Computed values

r2SCAN+SOC run on NbSnPtTe₆ (R3) (remark: doubtful) finished: electronic DOS in a window of about ±0.2 eV centered on the Fermi energy = 0.436 states/eV per atom
rVV10 run on L12 CrPt3 (Pm-3m) finished: electronic DOS in a window of about ±0.2 eV centered on the Fermi energy = 1.287 states/eV per atom, mean magnitude of the group velocity on the Fermi surface = 2.736 10⁵ m/s, spin polarization ratio near the Fermi energy = 55.97 %, largest atomic spin magnetic moment = 2.772 μB [expt.: ordered moment = 2.88 μB (for Cr, polarized neutron diffraction)]
HISS run on Ti₂Bi (I4/mmm) (remark: doubtful: the cells may be in different spin or electronic states, so their differences needn't come from the stated change) finished: electronic DOS in a window of about ±0.2 eV centered on the Fermi energy = 0.615 states/eV per atom
GGA-PBEsol run on MgLa₃Y₂ (P4/mmm) finished: electronic DOS in a window of about ±0.2 eV centered on the Fermi energy = 1.424 states/eV per atom, G_Hill = 15.88 GPa, VRH Young's modulus = 41.22 GPa, elastic constant C11 = 57.74 GPa, elastic constant C12 = 10.06 GPa, elastic constant C13 = 32.63 GPa
r²SCAN run on BaCaSr4In2O2 (I4/mmm) finished: electronic DOS in a window of about ±0.2 eV centered on the Fermi energy = 0.729 states/eV per atom
r²SCAN run on CeIr3B (Pm-3m), -2.4% biaxial strain in the (001) plane finished: electronic DOS in a window of about ±0.2 eV centered on the Fermi energy = 1.049 states/eV per atom, spin polarization ratio near the Fermi energy = 73.96 %, largest atomic spin magnetic moment = 0.361 μB
HSE run on Zr₂TiMoSe₈ (C2/m), 2D sheet, 2L finished: electronic DOS in a window of about ±0.2 eV centered on the Fermi energy = 0.393 states/eV per atom
PBEsol+SOC run on Nb₂VW (Fm3̄m) finished: electronic DOS in a window of about ±0.2 eV centered on the Fermi energy = 1.284 states/eV per atom
r2SCAN-L run on Ag₇Ga₂ (P3̄m1), uniaxially strained by +2% along [0001] finished: electronic DOS in a window of about ±0.2 eV centered on the Fermi energy = 0.277 states/eV per atom, uniaxial stress (tension positive) = 1.743 GPa
HSE run on Pd₆NiBi (P4/mmm), +2% strain along [001], no Poisson relaxation finished: electronic DOS in a window of about ±0.2 eV centered on the Fermi energy = 0.418 states/eV per atom, spin polarization ratio near the Fermi energy = -33.96 %, largest atomic spin magnetic moment = 1.554 μB
r2SCAN+rVV10 run on PbZnSe₂, 2D sheet, bilayer, parallel stacking, Se over Se finished: electronic DOS in a window of about ±0.2 eV centered on the Fermi energy = 0.358 states/eV per atom, interlayer binding energy E_b of the two sheets = 0.482 J m⁻²
r²SCAN run on δ′-NbN (P63/mmc), at 1.5 GPa finished: electronic DOS in a window of about ±0.2 eV centered on the Fermi energy = 0.307 states/eV per atom, mean magnitude of the group velocity on the Fermi surface = 4.329 10⁵ m/s
TPSS run on TiGe (P6₃/mmc) finished: electronic DOS in a window of about ±0.2 eV centered on the Fermi energy = 0.280 states/eV per atom, mean magnitude of the group velocity on the Fermi surface = 3.443 10⁵ m/s
PBEsol+SOC run on CaPr₂S₃ (P3̄m1), using the CaLu₂S₃ cell parameters finished: electronic DOS in a window of about ±0.2 eV centered on the Fermi energy = 2.023 states/eV per atom, largest atomic spin magnetic moment = 1.883 μB, largest single-atom μ_orb (magnitude) = 1.570 μB
HSE run on HfTaC₂(110) surface (P4/nmm), t_film = 6.8 Å finished: electronic DOS in a window of about ±0.2 eV centered on the Fermi energy = 0.211 states/eV per atom
LDA run on Nb₃Ru₂Cu (P4/mmm) finished: electronic DOS in a window of about ±0.2 eV centered on the Fermi energy = 0.981 states/eV per atom
r2SCAN+rVV10 run on SbBSe (R3̄m) finished: electronic DOS in a window of about ±0.2 eV centered on the Fermi energy = 0.125 states/eV per atom
r²SCAN run on SrFe₂Se₆ (P3̄1m), external pressure of 0.5 GPa finished: electronic DOS in a window of about ±0.2 eV centered on the Fermi energy = 0.386 states/eV per atom, spin polarization ratio near the Fermi energy = -30.33 %, largest atomic spin magnetic moment = 2.625 μB
HISS run on SrAgSi (P6₃/mmc), using the SrCuSi cell parameters (remark: doubtful: the average over energy may be far from the value at the Fermi level itself, and can even change the other way) finished: electronic DOS in a window of about ±0.2 eV centered on the Fermi energy = 0.314 states/eV per atom
HSE06+D3(BJ) run on ZrSeTe (P2₁/m), external pressure of 4 GPa finished: electronic DOS in a window of about ±0.2 eV centered on the Fermi energy = 0.102 states/eV per atom
GGA-PBEsol run on Y₃As₂Bi (P3̄m1), -0.8% (0001) biaxial strain finished: electronic DOS in a window of about ±0.2 eV centered on the Fermi energy = 0.255 states/eV per atom, energy relative to the unstrained structure = 1.163 meV atom⁻¹, avg. in-plane stress (+ = tension) = -0.877 GPa
LAK run on Hg3SnSe2Te2 (P4/mmm) finished: electronic DOS in a window of about ±0.2 eV centered on the Fermi energy = 0.345 states/eV per atom
HSEsol run on Ir₆Ge₂Si (P6̄) finished: electronic DOS in a window of about ±0.2 eV centered on the Fermi energy = 0.528 states/eV per atom
HSE run on Mo4CoP (I422) finished: electronic DOS in a window of about ±0.2 eV centered on the Fermi energy = 0.576 states/eV per atom